First-principles data

| Compound | Symmetry | Theory | Remark | Formation energy from the elements [eV atom⁻¹] | observed |
|---|---|---|---|---|---|
| V₆AgAu | No. 200 | DFT-PBEsol | - | 0.1 | - |
| C₁₂H₁₆MoO₆S₄ | No. 2 | r2SCAN+rVV10 | - | -0.3 | - |
| Sc₃VC₃ | No. 63 | DFT-r2SCAN | - | -0.6 | - |
| C15H13FO2 | P-1 | r2SCAN+rVV10 | - | -0.2 | - |
| TiNiSi | C2/m | DFT-HSE06 | - | -0.7 | - |
| CoAlGe | Pnma | DFT-r2SCAN | - | -0.2 | - |
| Y₂Ni₂S₅ | No. 62 | r2SCAN+rVV10 | - | -1.5 | - |
| IrSnTe₄ | No. 10 | rev-vdW-DF2 | - | -0.2 | - |
| C12H7ClFN3 | P-1 | r2SCAN+rVV10 | - | 0.0 | - |
| Ni₈N | No. 225 | SOGGA | doubtful: it includes the strain energy of another functional's geometry | 0.0 | - |
| Ti₂ReB₂ | No. 127 | rev-vdW-DF2 | - | -0.9 | - |
| WZr₂S₂Se₄ | No. 156 | MS1 | doubtful: it includes the strain energy of another functional's geometry | -0.9 | - |
| Sr₃Ga₃Ge₂TaO₁₄ | No. 150 | DFT-PBEsol | - | -2.4 | - |
| Sr₃ZnON₂ | No. 123 | DFT-r2SCAN | - | -1.4 | - |
| LiVMoO₆ | No. 8 | DFT-r2SCAN | - | -2.3 | - |
| SrMnFeAs₂ | No. 119 | DFT-r2SCAN | - | -0.7 | - |
| KMgH₃ | No. 221 | DFT-r2SCAN | - | -0.4 | - |
| Sr₂MnAmO₆ | No. 225 | r2SCAN+U | - | -2.8 | - |
| Hf₃Ru₂Cu | No. 123 | PET-OMat-S (machine-learned potential) | - | -0.6 | - |
| Na2Zn3(SeO3)4 | C2/c | vdW-DF-cx | - | -1.2 | - |
| SrAg₈Al₄ | No. 139 | DFT-r2SCAN | - | -0.1 | - |
| Sc₂Se₃ | No. 70 | DFT-HSE06 | - | -1.9 | - |
| Heusler Ni2TiGa | Fm-3m | vdW-DF2 | - | -0.4 | formation enthalpy -170 kJ/mol, or -0.4405 eV/atom (298 K, direct reaction calorimetry) |
| TaWCo₃Cu | No. 160 | DFT-PBEsol | - | 0.0 | - |
| CaCO₃ | No. 63 | DFT-r2SCAN | - | -2.3 | CaCO3 (calcite, R-3c): formation enthalpy -1206.9 kJ/mol (298 K) |
| Sr₂Bi₂O₂Se₃ | No. 12 | SevenNet-l3i5 (machine-learned potential) | - | -1.5 | - |
| fluorapatite (Ca₅(PO₄)₃F) | - | PBE+D3 | - | -3.1 | formation enthalpy -6888 kJ/mol (hexagonal) |
| Ba₃Rh₄Sn₁₆ | No. 139 | DFT-r2SCAN | - | -0.4 | - |
| Y2Ir3Ge4 | Cmce | DFT-r2SCAN | - | -0.8 | - |
| K₃Ag₂CeCl₉ | No. 164 | r2SCAN+rVV10 | - | -1.8 | - |
| SrGa3Al | I4mm | MACE-MPA-0 (machine-learned potential) | - | -0.4 | - |
| Sb₂S₅ | No. 18 | r2SCAN+rVV10 | - | -0.2 | - |